Simulation summary

Crystal, Space group, Case, Method, Remark, Result, lab value
rhombohedral B₆O₁₈Sr₇Zr, "R3̄, #148", "interstitial H atom, at the defect's most favorable μ limit", r2SCAN with HSE06 band edges, -, formation energy with Fermi level at valence band top (charge +1) -1.59 eV; formation energy with Fermi level at valence band top (charge -1) 5.44 eV, -
rhombohedral tribarium diarsenate (Ba₃(AsO₄)₂), "R3̄m, #166", -, r2SCAN+rVV10, -, shear modulus 40 GPa; Young's modulus 103 GPa, -
orthorhombic Ru₂Ta, "Pnma, #62", -, r2SCAN, -, shear modulus 119 GPa; Young's modulus 313 GPa, -
monoclinic Ta₁₀W(511̄) surface, "C2/m, #12", "Ta₁₀W-terminated, with Ta₁₀W beneath", r2SCAN, -, work function 4.84 eV, -
orthorhombic Ga₃In₂P₃SeTe₂, "Pmm2, #25", -, LDA, -, energy of mixing from In2Ga3P3Se3 and In2Ga3P3Te3 in the Pmm2 structure 7.280 meV/atom, -
orthorhombic MgNb₂O₄, "Pnnm, #58", neutral Nb vacancy defect, r2SCAN, -, change of the net moment by a vacancy 1 μB, -
orthorhombic GeLaSn, "Cmcm, #63", -, r2SCAN, -, field gradient Vzz (Ge) -9.70 ×10²¹ V/m²; field gradient's asymmetry (Ge) 0.04; quadrupole coupling size (Ge) 46.0 MHz; highest NQR line (Ge) 7.66 MHz, -
monoclinic CeFH₂O₂, "P2₁/m, #11", -, r2SCAN+U, -, energy above hull 0.0 meV/atom; density 4.79 g/cm³, -
hexagonal SnTiZn, "P6₃/mmc, #194", -, PBEsol, doubtful: the cell is unstable against strain in DFT, elastic constant C11 104.7 GPa; elastic constant C12 127.9 GPa; elastic constant C13 74.12 GPa; elastic constant C33 173.2 GPa; elastic constant C44 65.78 GPa, -
rhombohedral Ba₂O₈Pt₃, "R3̄m, #166", -, r2SCAN, -, mean Bader charge (Ba) 1.61 e; mean Bader charge (Pt) 1.56 e; mean Bader charge (O) -0.99 e, -
monoclinic AuCoTe₄, "C2/m, #12", -, r2SCAN+rVV10, -, field gradient Vzz (Co) 1.53 ×10²¹ V/m²; field gradient's asymmetry (Co) 0.47; quadrupole coupling size (Co) 15.5 MHz; highest NQR line (Co) 3.25 MHz, -
tetragonal ordered Ga₀.₅Al₀.₅Sb, "I4̄2d, #122", "Si dopant on an Al site, at the defect's most favorable μ limit", r2SCAN+rVV10 with HSE06 band edges, -, formation energy with Fermi level at valence band top (charge +1) 0.18 eV; formation energy with Fermi level at valence band top (charge 0) 1.57 eV; formation energy with Fermi level at valence band top (charge -1) 2.70 eV; formation energy with Fermi level at valence band top (charge -2) 4.63 eV, -
FeP3O9, Cc, -, r2SCAN+U, -, gap slope with pressure 24.2 meV/GPa; calculated gap slope with log volume -1.36 eV; log moment slope with log volume 0.00; hydrostatic bulk modulus 56.4 GPa, -
triclinic Ag₂CeCl₈K, "P1̄, #2", -, r2SCAN+rVV10, -, formation energy -1.55 eV/atom, -
NaAlSiSe4, I-4, on the lattice of AgAlSiSe4, PBEsol, -, lowest optical phonon at the zone centre (negative if imaginary) 54.26 cm⁻¹, -
cavoite (CaO₇V₃), -, "(201) face, terminated by O (out of VO), with O, CaO₂, CaVO₂, V (out of VO) and 2 O beneath, from the bulk band edges", r2SCAN+U, -, surface electron affinity 3.30 eV, -
orthorhombic Al₃HfPt₂, "Pmc2₁, #26", -, r2SCAN, -, interband ε2 (3 eV) 12; interband ε2 (5 eV) 8.0, -
tetragonal ordered Sn₀.₂₅Ge₀.₂₅Si₀.₅, "I4̄2d, #122", -, DD-r2SCANH with spin-orbit coupling, -, calculated band gap 0.94 eV, -
SrTa₂O₆(001) on a Bi₂Sn₂O₇(110) substrate, -, -, r2SCAN+rVV10 with HSE06 band edges, -, valence offset (film less substrate) -0.573 eV, -
orthorhombic Hf₂MoSi₆, "C222, #21", -, PBEsol+DMFT, -, largest lasting moment of a d shell in the paramagnet 0.070 μB; largest instantaneous moment of a d shell 1.723 μB; mass enhancement of the quasiparticles 1.028, -
cubic bismuth orthosilicate (Bi₄Si₃O₁₂), "I4̄3d, #220", -, G0W0 with spin-orbit coupling, -, calculated band gap 5.53 eV, "optical gap 4.35 eV (single crystal, transmission cut-off wavelength)"
AlOCl/HfS₃ vdW heterojunction, -, -, r2SCAN+rVV10 with HSE06 band edges, -, electron barrier from the lower sheet into the upper 3.23 eV, -
ScGaAlN3, I4mm, at 2.5 GPa, PBEsol, -, lowest optical phonon at the zone centre (negative if imaginary) 144.2 cm⁻¹; mean lattice thermal conductivity at 300 K 6.866 W/(m K); lattice thermal conductivity across the c axis at 300 K 7.901 W/(m K); lattice thermal conductivity along the c axis at 300 K 4.796 W/(m K); mean lattice thermal conductivity at 300 K with a single isotope of each element 6.878 W/(m K), -
SrAuAl, P213, -, r2SCAN, -, states at the Fermi level 0.25 per eV per atom, -
Ru impurity at the Ni site of the NiSi(100)/Si(111) heterointerface, -, 1.3×10¹⁴ atoms/cm², HSE06, an idealized interface; the same calculation in r2SCAN failed its lab check, electron barrier 0.58 eV; hole barrier 0.57 eV, -
BaSi2O5, Pnma, -, r2SCAN shifted to the HSE06 gap, -, onset of direct absorption at 1 per μm 7.06 eV; calculated onset above band gap 0.48 eV; onset of direct absorption at 10 per μm 7.95 eV; direct absorption at 589 nm 0.00 per μm; efficiency of an ideal solar cell 0.5 μm thick by direct absorption 0.0 %, -
triclinic Br₁₂NiTa₂, "P1̄, #2", -, rVV10, -, bulk modulus 24 GPa, -
Sr3IrIn, Pmmn, -, r2SCAN, -, states at the Fermi level 0.76 per eV per atom, -
monoclinic Ag₃F₁₈Sb₂, "P2₁/c, #14", -, r2SCAN+rVV10, -, volume 13.5 Å³/atom, -
Tb(0001)/TiN(100), -, -, r2SCAN+rVV10, -, work of separation 2.41 J/m²; shortest distance across 2.39 Å; contact potential 0.588 eV, -
orthorhombic AlBa₂LaTe₅(100) surface, "Cmc2₁, #36", "AlBa2LaTe5-terminated, with AlBa2LaTe5 beneath", r2SCAN+rVV10, -, surface energy 0.73 J/m2, -
double perovskite La₂O₆RhZn(100) surface, -, -, r2SCAN, -, work function 3.98 eV, -